Calculated properties

r²SCAN run on Al2 Ru1 Zn1 [#225] finished: magnetization M = 0.0 μ_B/atom
r²SCAN run on C1 Hf1 Se1 Ti1 [#186] finished: Hf 5d PDOS per atom integrated over occupied states = 3.0, Ti 3d PDOS per atom integrated over occupied states = 2.8, Ti 3d-band center vs. E_F (occupied states) = -2.91 eV, C 2p PDOS per atom integrated over occupied states = 3.4, C 2p-band center vs. E_F (occupied states) = -3.74 eV, Se 4p PDOS per atom integrated over occupied states = 4.6
HSE run on Ag2 Ge1 Hg1 S2 Se1 Te1 [#1] (remark: doubtful) finished: hole eff. mass (directional harmonic avg.) = 0.703 mₑ
r2SCAN with HSE06 band edges run on AgCd2AlO4 [I-42m] finished: p-type pinning energy E_pin(p) − E_VBM = 1.48 eV, E_C − E_F at the n-type dopability limit = -0.59 eV
r2SCAN+SOC run on As3 P1 Si2 Zn2 [#5], electrons finished: maximum power factor divided by relaxation time at 300 K = 11 ×10¹⁰ W/(m K² s), maximum power factor divided by relaxation time at 600 K = 35 ×10¹⁰ W/(m K² s), maximum power factor divided by relaxation time at 900 K = 72 ×10¹⁰ W/(m K² s)
Boltzmann equation in r2SCAN run on Ga2 Ge1 O5 [#58] finished: relative coherence contribution to the lattice thermal conductivity at 300 K (BTE, r2SCAN) = 18.44 %, κ_L,max/κ_L,min (r2SCAN, 300 K) = 1.45, κ_lat along the lowest-conductivity axis (T = 300 K, r²SCAN) = 2.51 W m-1 K-1, mode-averaged phonon linewidth normalized by frequency at 300 K with the r2SCAN meta-GGA = 3.4 %, mean κ_lat at T = 300 K obtained by solving the phonon Boltzmann equation with r2SCAN force constants = 3.19 W m-1 K-1
HSE run on O3 Pb1 Sn1 [#227], under an applied pressure of 6 GPa finished: mean atomic volume = 14 Å³ per atom; vs experimental value: O3 Pb1 Sn1 (Fd-3m) at ambient pressure: volume 15.39 Å³/atom (diffraction)
r²SCAN run on Sr2PdPt4Ge3 [P-4m2] finished: DOS(E_F) (with SOC) = 0.53 per eV per atom